Calculated properties

With r2SCAN meta-GGA, we obtain for a neutral missing oxygen atom (v_O) in La2Cu2O5 in C2/c, No. 15 (at (0.17, 0.28, 0.96), Wyckoff 8f, μ_O at the O-rich limit) a unrelaxed formation energy of 3.28 eV and a change of net moment of 0.0 μB.
Calculations on HfZrCu2Ga2 in P-6m2, No. 187 with r2SCAN meta-GGA yield a formation energy of -0.5 eV/atom.
Calculations on La2Pd17 in R-3m, No. 166 with r2SCAN meta-GGA yield a formation energy of -0.4 eV/atom.
With HISS, we obtain for CuC2N2S2 in P-1, No. 2 (remark: not the ground state) a largest spin moment on one atom of 0.671 μB. Measurements on CuC2N2S2 (P-1) find an ordered moment of 0.3 μB (triclinic chain structure, for Cu, 1.4 K, powder neutron diffraction).
With r2SCAN+rVV10, we obtain for Al0.56Hf0.44OxNy glass (N/(N+O) = 0.05) (remark: a learned potential made the glass) a Cahill-Pohl minimum thermal conductivity at 300 K of 1.1 W/(m K), a Cahill-Pohl minimum thermal conductivity at high temperature of 1.3 W/(m K), a longitudinal speed of sound of 5.69 km/s and a transverse speed of sound of 3.05 km/s.
Calculations on MnIr2Al3 in P4/mmm, No. 123 with r2SCAN meta-GGA (remark: doubtful; without LO-TO splitting) yield a highest zone-center phonon frequency of 425 cm-1.
Calculations on LiSr2NiN2 in Pmmm, No. 47 with r2SCAN meta-GGA yield a formation energy of -0.6 eV/atom.
With r2SCAN+rVV10, we obtain for 1L-antimonene supported on Tl(10-10) a unrelaxed work of separation of 0.445 J/m², a spacing of 2.77 Å, a work function of the contact of 3.67 eV and a change of vacuum level on adding the sheet of 0.359 eV.
Calculations on positive charge carriers (holes) in MgHg2Se2S in Cmc21, No. 36 with HSE06+SOC yield a Seebeck coefficient at 900 K (doping 1e+18 per cm³) of 687 μV/K, a Seebeck coefficient at 900 K (doping 1e+19 per cm³) of 492 μV/K, a Seebeck coefficient at 900 K (doping 1e+20 per cm³) of 300 μV/K and a Seebeck coefficient at 900 K (doping 1e+21 per cm³) of 138 μV/K.
Calculations on a missing barium atom (v_Ba) in BaGa2Ge2O8 in P21/c, No. 14 with r2SCAN with HSE06 band edges yield a zero phonon line (electron capture at charge -1) of 3.03 eV, a relaxation energy (electron capture at charge -1) of 1.25 eV, a mean phonon energy (electron capture at charge -1) of 61 meV, a lower bound on the Huang Rhys factor (electron capture at charge -1) of 20.5, a classical barrier to nonradiative capture (electron capture at charge -1) of 0.64 eV and an emission peak if radiative (electron capture at charge -1) of 1.79 eV.
With AMSET without the carriers' screening of phonons (r2SCAN's bands fitted to HSE06's, with spin-orbit coupling), we obtain for Ra2YBiO6 in Fm-3m, No. 225 (temperature: 900, bands: hse06, carriers: electrons, doping: 19) a mobility of electrons at 900 K by AMSET of 5 cm²/(V s), a mobility of electrons at 900 K by AMSET along the second-best axis of 5 cm²/(V s), a share of polar phonons in the pure crystal's scattering of electrons at 900 K of 96 %, a rate at which polar phonons scatter electrons in the pure crystal at 900 K of 663.1 per ps, a mobility with 10¹⁹ electrons per cm³ at 900 K by AMSET of 5 cm²/(V s) and a conductivity with 10¹⁹ electrons per cm³ at 900 K by AMSET of 7 S/cm.
With r2SCAN+rVV10 shifted to the HSE06 gap, we obtain for YH2Cl in R-3m, No. 166 a calculated onset above band gap of 0.20 eV, an onset of direct absorption at 10 per μm of 2.69 eV, a direct absorption at 589 nm of 0.00 per μm and an efficiency of an ideal solar cell 0.5 μm thick by direct absorption of 8.6 %.
Calculations on Mg4Se3S in Pmn21, No. 31 with r2SCAN+rVV10 yield a hole mass (along c) of 0.76 m_e, a hole mass (along a) of 2.7 m_e and a hole mass (along b) of 3.3 m_e.
Calculations on Rh9IrZn2 in P4/mmm with r2SCAN meta-GGA yield an electrons per atom (filled shells, Rh 4d) of 8.3, a band centre from the Fermi level (filled shells, Rh 4d) of -2.79 eV, an electrons per atom (filled shells, Ir 5d) of 7.8, a band centre from the Fermi level (filled shells, Ir 5d) of -3.80 eV, an electrons per atom (filled shells, Zn 3d) of 10 and a band centre from the Fermi level (filled shells, Zn 3d) of -7.06 eV.
Calculations on Cs2KZrOF5 in I4mm, No. 107 with HSE06 hybrid DFT yield a volume of 21 Å³/atom.
With r2SCAN+rVV10, we obtain for AgIn4AlSe8 in P-42m, No. 111 (at T = 300 K) a frequency below which heat is carried in 100 nm grains (50%) of 42 cm-1 and a frequency below which heat is carried in 100 nm grains (90%) of 69 cm-1.